crystal & symmetry & system & functional & result & experimental value \\
\hline
D-type erbium pyrosilicate & - & T = 300 K & r2SCAN & phonon thermal conductivity 6.1 W/(m·K); isotopically pure lattice thermal conductivity 6.1 W/(m·K); lattice contribution to the thermal conductivity with 100 nm grains 3.8 W/(m·K); phonon thermal diffusivity Dph 2.7 mm²/s; constant-volume volumetric heat capacity ρc_v 2.26 MJ/(m³ K); heat-capacity-weighted anharmonic phonon linewidth as a percentage of frequency 1.7 & Er2Si2O7 (C2/m): thermal conductivity 4.6 W/(m K) (polycrystal, 295 K, steady-state thermoreflectance) \\
trirutile magnesium ditantalate & - & T = 300 K & r2SCAN & phonon thermal conductivity 6.8 W/(m·K); isotopically pure lattice thermal conductivity 6.8 W/(m·K); lattice contribution to the thermal conductivity with 100 nm grains 4.6 W/(m·K); phonon thermal diffusivity Dph 2.5 mm²/s; constant-volume volumetric heat capacity ρc_v 2.71 MJ/(m³ K); heat-capacity-weighted anharmonic phonon linewidth as a percentage of frequency 3.0 & - \\
Sr2ZnBiAs & Cmc21 & at 300 K & r2SCAN+rVV10 & phonon thermal conductivity 1.4 W/(m·K); isotopically pure lattice thermal conductivity 1.4 W/(m·K); lattice contribution to the thermal conductivity with 100 nm grains 1.1 W/(m·K); phonon thermal diffusivity Dph 1.1 mm²/s; constant-volume volumetric heat capacity ρc_v 1.32 MJ/(m³ K); heat-capacity-weighted anharmonic phonon linewidth as a percentage of frequency 1.9 & - \\
congolite (Fe-Cl boracite) & - & T = 300 K & r2SCAN+U & phonon thermal conductivity 9.8 W/(m·K); isotopically pure lattice thermal conductivity 9.9 W/(m·K); lattice contribution to the thermal conductivity with 100 nm grains 5.1 W/(m·K); phonon thermal diffusivity Dph 4.1 mm²/s; constant-volume volumetric heat capacity ρc_v 2.40 MJ/(m³ K); heat-capacity-weighted anharmonic phonon linewidth as a percentage of frequency 0.93 & - \\
copper magnesium tin telluride (Cu₂MgSnTe₄) & I4̄ & T = 300 K & r2SCAN+rVV10 & phonon thermal conductivity 6.4 W/(m·K); isotopically pure lattice thermal conductivity 6.5 W/(m·K); lattice contribution to the thermal conductivity with 100 nm grains 2.9 W/(m·K); phonon thermal diffusivity Dph 4.7 mm²/s; constant-volume volumetric heat capacity ρc_v 1.35 MJ/(m³ K); heat-capacity-weighted anharmonic phonon linewidth as a percentage of frequency 1.5 & - \\
barium nickel iron oxide (BaNi₃FeO₈) & C2/m & T = 300 K & r2SCAN+U & lattice thermal conductivity κL in the a direction 15 W/(m·K); lattice thermal conductivity along the b axis 19 W/(m·K); lattice part of the thermal conductivity along c 7.5 W/(m·K) & - \\
RuAsO4 & I41md & at 600 K & r2SCAN & lattice thermal conductivity κL in the a direction 5.3 W/(m·K); lattice thermal conductivity along the b axis 5.3 W/(m·K); lattice part of the thermal conductivity along c 8.1 W/(m·K) & - \\
AlSiAsS & P3m1 & T = 300 K & r2SCAN+rVV10 & phonon thermal conductivity 33 W/(m·K); isotopically pure lattice thermal conductivity 33 W/(m·K); lattice contribution to the thermal conductivity with 100 nm grains 13 W/(m·K); phonon thermal diffusivity Dph 21 mm²/s; constant-volume volumetric heat capacity ρc_v 1.56 MJ/(m³ K); heat-capacity-weighted anharmonic phonon linewidth as a percentage of frequency 0.51 & - \\